First-principles data

Within DFT (r2SCAN), the (210) surface of half-Heusler ErPdSb is found to have a surface energy of 1.31 J/m².
Within DFT (r2SCAN), CeRu3Si2 [P6/mmm] is found to have an electrons per atom (filled shells, Si 3p) of 2.5 and a band centre from the Fermi level (filled shells, Si 3p) of -3.93 eV.
tetragonal GaAl<sub>2</sub>As<sub>3</sub> [I-4m2, tetragonal] (ε_[001] = +1%, uniaxial) was studied in DFT (PBEsol), where its calculated band gap equals 1.20 eV.
Within r2SCAN+rVV10, KAuCl₂ [R3̄m, rhombohedral] is found to have a mean Bader charge (K) of 0.87 e, a mean Bader charge (Au) of 0.28 e and a mean Bader charge (Cl) of -0.58 e.
cubic Er<sub>4</sub>RhIn [F-43m, cubic] was studied in DFT (r2SCAN), where its field gradient Vzz (Rh) equals 10.6 ×10²¹ V/m², its field gradient's asymmetry (Rh) equals 0.00, its field gradient Vzz (In) equals 11.0 ×10²¹ V/m², its field gradient's asymmetry (In) equals 0.00, its quadrupole coupling size (In) equals 206 MHz and its highest NQR line (In) equals 34.3 MHz.
The (110) surface of Heusler LaCu<sub>2</sub>In was studied in DFT (r2SCAN), where its work function equals 2.93 eV.
Within DFT (PBEsol), V6Mo3ZnRu2 [Immm] is found to have a lowest optical phonon at the zone centre (negative if imaginary) of 134.5 cm⁻¹.
the 2D heterostructure CH/BiITe was studied in r2SCAN+rVV10, where its binding energy equals 11.9 meV/Å², its spacing equals 2.95 Å and its interface dipole equals -0.0773 eV.
cubic ordered Hg<sub>0.25</sub>Zn<sub>0.75</sub>Te [P-43m, cubic] was studied in PET-OMAD-S (machine-learned potential), where its volume equals 29.6 Å³ per atom.
Within DFT (PBEsol), AlB3As4 [R3m] (at 16 GPa) (remark: without LO-TO splitting) is found to have a highest zone-center phonon of 750 cm⁻¹.
orthorhombic cobalt monogermanide [Pnma, orthorhombic] was studied in DFT (r2SCAN), where its magnetic moment equals 0.00 μB per atom.
In experiments on CoSi (P213), the bulk modulus is 207 GPa. B2 cobalt monosilicide was studied in DFT (r2SCAN), where its bulk modulus equals 214 GPa.
Within DFT (r2SCAN), chalcopyrite BeSiAs<sub>2</sub> (remark: signs depend on the cell's orientation) is found to have an ions' part of the Pockels coefficient (r63) of 0.33 pm/V and an ions' part of the Pockels coefficient (r41) of 0.38 pm/V.
tetragonal LaAuAsF [P4/nmm, tetragonal] was studied in DFT (r2SCAN), where its field gradient Vzz (La) equals 5.17 ×10²¹ V/m², its field gradient's asymmetry (La) equals 0.00, its quadrupole coupling size (La) equals 25.7 MHz, its highest NQR line (La) equals 5.52 MHz, its field gradient Vzz (As) equals 13.1 ×10²¹ V/m² and its field gradient's asymmetry (As) equals 0.00.
Ga5Sb3N6As2 [P3m1] was studied in MACE-MPA-0 (machine-learned potential) (remark: without LO-TO splitting), where its highest zone-center phonon equals 531 cm⁻¹.
Within r2SCAN+rVV10, monoclinic C<sub>32</sub>H<sub>20</sub>Cl<sub>4</sub>Cu<sub>2</sub>N<sub>2</sub>O<sub>8</sub> [C2/m, monoclinic] is found to have a calculated band gap of 1.37 eV.